Simulation summary

crystal, space group, system, method, remark, result, experimental value
Ga2SnSiS6, P1, -, r2SCAN+rVV10, -, formation energy -0.73 eV/atom, -
rock salt barium monosulfide(0 0 1) surface, -, 16.1 Å thin film, PBE, -, mean distance to the nearest neighbour 3.157 Å; distance between the film's outermost nuclei 12.75 Å; shortest distance between two atoms 3.134 Å, -
Sr2RhPtH6, Fm-3m, -, PBEsol with the coupling to phonons, -, Sommerfeld coefficient γ 3.87 mJ/(mol K²), -
fluorite cadmium difluoride, -, "-3% [001] uniaxial strain, lateral dimensions fixed", PBEsol, -, computed band gap 2.99 eV, "unstrained CdF2 (Fm-3m): band gap 7.8 eV (an indirect gap, at an unstated temperature)"
Mg2VN3, C2/m, -, r2SCAN, -, formation energy -1.04 eV/atom, -
GaHfTa2N2, P6_3/mmc, -, r2SCAN, -, magnetic moment 0.00 μB/atom, -
ScPb3Se4, Pm-3m, -, PET-OMAD-S (machine-learned potential), doubtful: the cell and its end members may not have kept one structure, energy of mixing from ScSe and PbSe in the Fm-3m structure 121.2 meV/atom, -
KBa2NbS4F2, P-1, -, "an independent-particle absorption spectrum (r2SCAN+rVV10, shifted to HSE06's gap)", -, birefringence at 589 nm 0.106; refractive index at 589 nm 2.15; computed height of the onset of absorption above the band gap 0.24 eV, -
RbScF4, Cmcm, -, r2SCAN+rVV10, -, density 3.29 g/cm³; energy above competing phases 21 meV/atom; cohesive energy 5.35 eV/atom, -
Li2AgFeF6, R3, -, r2SCAN+U, -, formation energy -2.55 eV/atom, -
rock-salt TiN, Fm-3m, at 5 GPa, PBE, -, density of states within about 0.2 eV of the Fermi level 0.418 states/eV per atom; mean Fermi velocity 7.101 10⁵ m/s, -
monoclinic GaAlO3(1 1 0) surface, -, 5.8 Å thin film, HSE06@PBE, -, computed band gap 4.77 eV, "GaAlO3 (alloy, R-3c): band gap 6.45 eV (film, XPS energy-loss onset)"
AlInN2, Cm, -, PBE, -, energy of mixing from InN and AlN in the P63mc structure 85.24 meV/atom, -
InReO4, I4_1/a, -, HSE06, -, computed least direct gap 2.67 eV, -
Zn2GaSbO6, R3, -, r2SCAN, -, electronic permittivity by r2SCAN 4.26, -
NiAgIr2, P4/mmm, -, PBE, doubtful, mean Fermi velocity 3.038 10⁵ m/s, -
Pt2GeSi, P2_1, -, r2SCAN, doubtful: it includes the strain energy of another functional's geometry, formation energy -0.39 eV/atom, -
AgPS, I-4, -, r2SCANh, -, formation energy -0.16 eV/atom, -
chalcopyrite ZnGeP2, I-42d, -, PBE, doubtful, electron effective mass 0.22 m_e, -
ZrBr2Cl2, Cmmm, -, r2SCAN+rVV10, -, magnetic moment 0.00 μB/atom, -
BaMg2Cd4, I4/mmm, -, "r2SCAN+rVV10, for the best-conducting or the mean polarisation", -, energy of the lowest plasmon for the best-conducting or the mean polarisation 8.72 eV, -
sphalerite (zinc monosulfide), -, uniaxial strain ε = -1% along [110], PBE+D3, -, "hole mass (harmonic mean over directions) 0.381 m_e; energy relative to the unstrained cell 0.584 meV/atom; uniaxial stress, positive in tension -1.041 GPa", "unstrained ZnS (zincblende, F-43m): hole mass 0.59 m_e (300 K)"
1T-stannic sulfide, -, ε_biax = -1% in the (0001) plane, PBE+D3(BJ), -, bulk modulus 38 GPa, unstrained SnS2 (P-3m1): bulk modulus 27.9 GPa
RbW3Se3, P63/m, -, r2SCAN, -, density 8.33 g/cm³; energy above competing phases 2 meV/atom, -